With DFT-PBEsol, we obtain for zinc-blende ZnSe [F-43m] a volume of 22.4 Å³/atom. As measured, it has a volume of 22.76 Å³/atom (diffraction).
Calculations on Ag5Re3O12 [P321] with DFT-r2SCAN yield a volume of 17.4 Å³/atom.
With DFT-PBE, we obtain for Lu [P63/mmc] (+1% uniaxial strain along [0001]) a volume of 29.2 Å³/atom. When unstrained Lu (P63/mmc) is measured, the volume is 29.50 Å³/atom (diffraction).
Calculations on gallium phosphide (at 1.5 GPa) with MS2 yield a volume of 20.4 Å³/atom. When GaP (F-43m) at ambient pressure is measured, the volume is 20.24 Å³/atom (diffraction).
Calculations on wurtzite Si0.5Ge0.5 (-1.6% biaxial strain in the (0001) plane) with DFT-PBEsol yield a volume of 20.6 Å³/atom.
Calculations on Pb4Te5Zn [P3m1] with DFT-r2SCAN yield a volume of 34.5 Å³/atom.
Calculations on ordered Sc0.25In0.25Al0.5N [P4mm] with SevenNet-l3i5+D3(BJ) (machine-learned potential) yield a volume of 10.3 Å³/atom.
With DFT-r2SCAN, we obtain for LiTlCa2O4 [I4/mmm] a volume of 13.0 Å³/atom.
With DFT-r2SCAN, we obtain for BaAu2Se2 [I41/amd] a volume of 29.9 Å³/atom.
Calculations on Cl2Cs2I2Sn [Fmm2] with r2SCAN+rVV10 yield a volume of 41.6 Å³/atom.
Calculations on PtS [P42/mmc] with DFT-PBEsol yield a volume of 18.3 Å³/atom. When it is measured, the volume is 18.36 Å³/atom (diffraction).
Calculations on K2Te [Fm-3m] (at 1.5 GPa) with PBE+D4 yield a volume of 41.8 Å³/atom. As measured, K2Te (Fm-3m) at ambient pressure has a volume of 46.50 Å³/atom (diffraction).